Simulation summary

formula	symmetry	system	theory	result	experiment
rhombohedral RhTe6Cl3	R-3c, No. 167	neutral V(Te) defect, 40-atom supercell, elemental reference states	r²SCAN+D3(BJ)	formation enthalpy 1.29 eV	-
moissanite-6H (SiC)	-	-	HSE	theoretical band gap Eg 2.91 eV	band gap = 2.9 eV (6H, 300 K, indirect)
tetragonal AuCoSr2N	P4/mmm, No. 123	-	GGA-PBEsol	lowest zone-center optical phonon frequency (negative if imaginary) 43.51 cm^-1	-
monoclinic Cs4Sb2O5	Cm, No. 8	-	r²SCAN+rVV10	hole effective mass mh* at 11° from [100] 2.0 m_e; b-axis hole effective mass 3.8 m_e; hole eff. mass (11° from ab-plane normal) 4.4 m_e	-
monoclinic InZnAgTe3	Cm, No. 8	V(Ag) defect	DD-RSH-CAM	(-1/0) defect level above the top of the valence band 0.03 eV; (-1/0) defect level below the bottom of the conduction band 1.29 eV	-
tetragonal AuPd2Fe	P4/mmm, No. 123	-	r²SCAN	CIELAB lightness L* 86; CIELAB a* -1; color parameter b* 4; C*ab 4	-
monoclinic PaTe2Br2	C2/m, No. 12	-	r²SCAN+rVV10	Pa spin moment magnitude (with SOC) 0.58 μB	-
CuSc2NpO8	C2/m	-	r²SCAN	electron effective mass for density of states calculations 1.4 m_e; Nc at 300 K 4.2e+19 cm^-3; energy separation to the next conduction band 0.15 eV; effective mass (holes) 2.9 m_e; m*_DOS,h 4.8 m_e; valence band effective density of states Nv at 300 K 2.6e+20 cm^-3	-
trigonal Rh3Si2	P-3m1, No. 164	-	r²SCAN	reflectance at 450 nm 45 %; reflectance at 550 nm 50 %; reflectance at 633 nm 52 %; reflectance at 650 nm 51 %	-
Ag3F4	I4/mmm	-	r²SCAN	formation energy per atom -1.18 eV atom⁻¹	-
rhombohedral CH6BF4N3	R3m, No. 160	at 2 gigapascals	rVV10	V/N 8.2 Å3/atom	CH6BF4N3 (R3m) at ambient pressure: volume = 9.73 Å³/atom (diffraction)
trigonal Sn3La9N2	P-3m1, No. 164	-	r²SCAN	total spin magnetic moment with spin-orbit coupling 3.17 μB per formula unit	-
Heusler SnPd2Hf	Fm-3m, No. 225	+0.8% (001) biaxial strain	r²SCAN	lowest zone-center optical phonon frequency (negative if imaginary) 89.36 cm^-1	-
orthorhombic Pt3Pd4Fe	Pmmn, No. 59	-	r²SCAN	ρλ product along the least favorable axis 14.6 ×10⁻¹⁶ Ω m²; current spin polarization 43 %	-
tetragonal RhZrSc4	P4/mmm, No. 123	-	r²SCAN	ρλ product along the least favorable axis 232 ×10⁻¹⁶ Ω m²	-
orthorhombic InAu5Pd6	Cmmm, No. 65	-	r²SCAN	ratio of absorption cross-section to particle volume for a small sphere suspended in water at wavelengths of 400 to 700 nm 20 μm²/μm³; ratio of absorption cross-section to particle volume for a small sphere suspended in water at wavelengths of 700 to 1350 nm 5.1 μm²/μm³	-
orthorhombic Co5CaAs3	Cmcm, No. 63	-	r²SCAN+DMFT at 600 K with a fixed double counting	magnetic-ion contribution to the states at the poorer edge of the DMFT gap (0 if there is no gap or a wide band sets it) 0.00 %	-
orthorhombic MoTa2Si6	C222, No. 21	-	r²SCAN	modulus of rigidity 159 GPa; E-modulus 377 GPa; Poisson's ratio ν 0.19; D_calc 8.23 g/cm³; bulk modulus 201 GPa; universal anisotropy index A^U 0.05	-
YCd3	Fm-3m	-	r²SCAN	density of states at the Fermi level 0.31 per eV per atom	-
rhombohedral ZrKTe2	R3m, No. 160	-	r²SCAN+rVV10	Zr–Te nearest-neighbor distance 2.94 Å; K–Te nearest-neighbor distance 3.41 Å	-
Ga3Al2PAs4	P1	S substituting for As (site 4 of 4), 1 in 12	GGA-PBEsol	ΔE_sub 0.35 eV	-
(010) triclinic Zr3PtSr4O12 surface	P-1, No. 2	top layer O, then O and SrO, from the bulk band edges	HSE	surface ionization potential 6.57 eV	-
hexagonal CuPdSr2Sb2	P-6m2, No. 187	-	r²SCAN+rVV10	Vzz(Sr) -1.23 ×10²¹ V/m²; Sr quadrupolar asymmetry parameter ηQ 0.00; magnitude of the Sr quadrupole coupling constant 9.06 MHz; maximum strontium nuclear quadrupole resonance (NQR) frequency 1.51 MHz; Vzz(Pd) 5.05 ×10²¹ V/m²; Pd quadrupolar asymmetry parameter ηQ 0.00	-
rhombohedral Zr3ON	R-3, No. 148	-	PBEsol+SOC	DOS within ~0.2 eV of EF 0.496 states/eV per atom	-